Simulation summary

- trigonal RbLi2ScP2 (P-3m1): LDA energy of formation -0.9 eV/atom
- PtCo<sub>5</sub>Ni<sub>4</sub> (P3m1, #156): TM (remark: doubtful: it includes the strain energy of another functional's geometry) energy of formation 0.1 eV/atom
- Cr2P (P-62m): r2SCAN energy of formation -0.4 eV/atom
- ZrSiAs (Pnma): r2SCAN energy of formation -0.8 eV/atom
- PbSn3O8 (P3221): r2SCAN energy of formation -1.2 eV/atom
- TbFeO3 (Pnma): r2SCAN0 energy of formation -3.0 eV/atom; vs measured: formation enthalpy -1384 kJ/mol, or -2.869 eV/atom (compiled experimental thermochemistry)
- MgTiCoNi (F-43m): r2SCAN energy of formation -0.2 eV/atom
- CsGaSbH (P3m1, #156): r2SCAN+rVV10 energy of formation -0.4 eV/atom
- Ca<sub>4</sub>RuN<sub>4</sub> (P-1, #2): r2SCAN+rVV10 energy of formation -0.8 eV/atom
- BaSb (P-62m, #189): r2SCAN+rVV10 energy of formation -1.2 eV/atom
- TaNbMo10 (C2/m): HSE06 energy of formation -0.1 eV/atom
- W2AlInO8 (Cm): TM energy of formation -2.2 eV/atom
- CdHg2Zn2Se5 (I-4m2): vdW-DF-cx energy of formation -0.4 eV/atom
- CoNbTe<sub>2</sub> (P3m1, #156): r2SCAN+rVV10 energy of formation -0.5 eV/atom
- Cs<sub>4</sub>PuCl<sub>6</sub> (Cmce, #64): r2SCAN+U energy of formation -2.3 eV/atom
- Ga<sub>2</sub>Se<sub>2</sub>S (Cc, #9): r2SCAN energy of formation -0.7 eV/atom
- SnGeTeS (R3m, #160): r2SCAN+rVV10 energy of formation -0.2 eV/atom
- ScAsTe3 (R3m): HSE06+D3 energy of formation -0.7 eV/atom
- UCo<sub>5</sub>Si<sub>3</sub> (P4/mmm, #123): HSE06 (remark: doubtful: it includes the strain energy of another functional's geometry) energy of formation -0.5 eV/atom
- CoIr<sub>7</sub>Ge<sub>8</sub> (R3, #146): SevenNet-0 (machine-learned potential) energy of formation -0.3 eV/atom
- La<sub>3</sub>YRh<sub>8</sub> (R3m, #160): r2SCAN energy of formation -0.7 eV/atom
- Y<sub>3</sub>PdZn<sub>2</sub> (P4/mmm, #123): AM05 (remark: doubtful: it includes the strain energy of another functional's geometry) energy of formation -0.5 eV/atom
- BeZn<sub>3</sub>Te<sub>2</sub>S<sub>2</sub> (C2, #5): BLYP (remark: doubtful: it includes the strain energy of another functional's geometry) energy of formation -0.7 eV/atom
- InAl<sub>3</sub>P<sub>2</sub>As<sub>2</sub> (Amm2, #38): LDA energy of formation -0.4 eV/atom